| Formula | Space group | System | Method | Remark | Result | measured |
|---|---|---|---|---|---|---|
| MnOsAl3 | P4/mmm, no. 123 | - | Meep, on r2SCAN | - | contrast of the mask's dense lines 94.8 %; mask's difference in best focus between two pitches 5.8 nm | - |
| I-Cu2WS4 | I-42m, no. 121 | free carriers (electrons) | HSE06+SOC | - | highest power factor over relaxation time (with a coefficient of at least 100 microvolt per K, 300 K) 6.2 ×10¹⁰ W/(m K² s) | - |
| BaSrCuO3 | C2/m, no. 12 | - | DFT-r2SCAN | - | mean electron mass 1.60 electron masses | - |
| BaLiSeF | P4/nmm, no. 129 | - | WC | - | shear modulus (Hill average) 26.18 GPa; Young's modulus (Hill average) 65.62 GPa; elastic constant C11 90.34 GPa; elastic constant C12 19.61 GPa; elastic constant C13 32.75 GPa | - |
| tetragonal LaVO4 | I41/amd | - | PET-OMAD-S+D3(BJ) (machine-learned potential) | - | volume 15.0 Å³ per atom | LaVO4 (P21/c): volume 13.91 Å³/atom (diffraction) |
| Cr2AlB2 | P4/mbm, no. 127 | - | DFT-r2SCAN | - | volume 9.1 Å³ per atom | - |
| Sr5Mo2N7 | P-1, no. 2 | C dopant on a N site (CN), atomic position 2i: 0.03, 0.55, 0.82 | r2SCAN with HSE06 band edges | - | emission width at 300 K (hole capture at charge -1) 0.44 eV | - |
| Li2In2SiSe6 | Cc, no. 9 | - | r2SCAN+rVV10 | - | electron mass (at 15° from [101]) 0.31 m_e; electron mass (across that direction) 0.38 m_e | - |
| Pt3Sc gate on amorphous ZrO2 | - | - | r2SCAN with HSE06 band edges | a learned potential made the glass; doubtful | hole barrier 3.478 eV | - |
| IrCo3Ni | Imm2 | - | DFT-PBEsol | - | energy of formation 0.04 eV per atom | - |
| SrFe(TeO3)2 | C2/c | - | DFT-HSE06 | - | calculated band gap 2.73 eV | - |
| PbHf7(CN2)16 | C2, no. 5 | - | r2SCANh | - | energy of formation -0.49 eV per atom | - |
| TiSiSe | P4/nmm, no. 129 | - | DFT-r2SCAN | doubtful: it relaxed to a cell whose proportions differ from the given one's by over 8% | lowest optical phonon at the zone centre (negative if imaginary) 100.5 cm⁻¹ | - |
| Tl3TaS2 | P-6m2, no. 187 | - | r2SCAN+rVV10, from the optical spectrum | - | plasma energy of the free electrons 5.22 eV | - |
| Lu3BC3 | Cmcm, no. 63 | - | HSE06+SOC | - | undoped carriers of each sign (300 K) 4.5e+20 per cm³; undoped carriers of each sign (600 K) 4.6e+20 per cm³; undoped carriers of each sign (900 K) 5e+20 per cm³ | - |
| Zr3Ru gate on amorphous HfSiO4 | - | - | r2SCAN with HSE06 band edges | a learned potential made the glass; doubtful | hole barrier 4.876 eV | - |